With PET-OMat-S (machine-learned potential), we obtain for AlZn2Ag (No. 119) a lowest zone-centre optic mode frequency (negative when imaginary) of 104.0 cm-1.
Calculations on La2Li2Ge3 (No. 63) with r2SCAN meta-GGA yield a stiffness coefficient c44 of 35.7 GPa, a stiffness coefficient c55 of 61.9 GPa and a stiffness coefficient c66 of 49.9 GPa.
Calculations on La6Si2Te3Se (C2/m) with r2SCAN+rVV10 yield a main component Vzz of the EFG tensor at Si of 0.29 ×10²¹ V/m², an asymmetry parameter of the electric field gradient at Si of 0.52, a main component Vzz of the EFG tensor at Se of -1.43 ×10²¹ V/m² and an asymmetry parameter of the electric field gradient at Se of 0.06.
With r2SCAN meta-GGA, we obtain for fergusonite NbGdO4 a bulk modulus B0 of 143 GPa. Experimentally, it has a bulk modulus of 164 GPa (powder, high-pressure X-ray diffraction).
Calculations on F-43m SiGe(110) on Pm-3m SrTiO3(110) with r2SCAN+rVV10 yield a work of separation per unit area of 1.80 J/m², a shortest distance across the interface of 1.71 Å and an interface dipole of 1.21 eV.
With r2SCAN meta-GGA, we obtain for La3BS6 (No. 36) a ⟨V_Bader⟩(La) of 21.5 Å^3, a ⟨V_Bader⟩(B) of 4.3 Å^3 and a ⟨V_Bader⟩(S) of 29.9 Å^3.
Calculations on ZrSc3Ir6In4 (Pm) with HSE06 hybrid DFT (remark: doubtful: it includes the strain energy of another functional's geometry) yield an energy of mixing ΔE_mix (reference states: Sc2Ir3In2 and Zr2Ir3In2, both in space group R3m) of 3.532 meV per atom.
With r2SCAN meta-GGA, we obtain for CsH2 (C2/m) a hole effective mass perpendicular to the ab plane of 0.88 m_0, a hole effective mass along b of 2.0 m_0 and a mh* along a of 5.6 m_0.
With r2SCAN meta-GGA, we obtain for AlGaFe3 (No. 166) a 3d-projected local density of states at the Fermi level per eV per iron atom of 0.54, a 4s-projected local density of states at the Fermi level per eV per gallium atom of 0.035, a 4p-projected local density of states at the Fermi level per eV per gallium atom of 0.30 and a 3p-projected local density of states at the Fermi level per eV per aluminum atom of 0.20.
With BEEF-vdW, we obtain for hexagonal Ni3N a mean atomic volume of 10.1 A^3/atom.
With r2SCAN+rVV10, we obtain for C10H14CuIS2 (No. 12) a density ρ of 2.05 g/cm^3.
With r2SCANh, we obtain for ZnLiBO3 (No. 9) a formation enthalpy of -2.27 eV per atom.